First-principles data

[r2SCAN] Pd: mean atomic volume = 14.9 Å3/atom; vs measured: volume 14.75 Å³/atom (diffraction)
[PBE] tetragonal SrTiO3 in I4/mcm: mean atomic volume = 12.2 Å3/atom; vs measured: volume 11.84 Å³/atom (diffraction)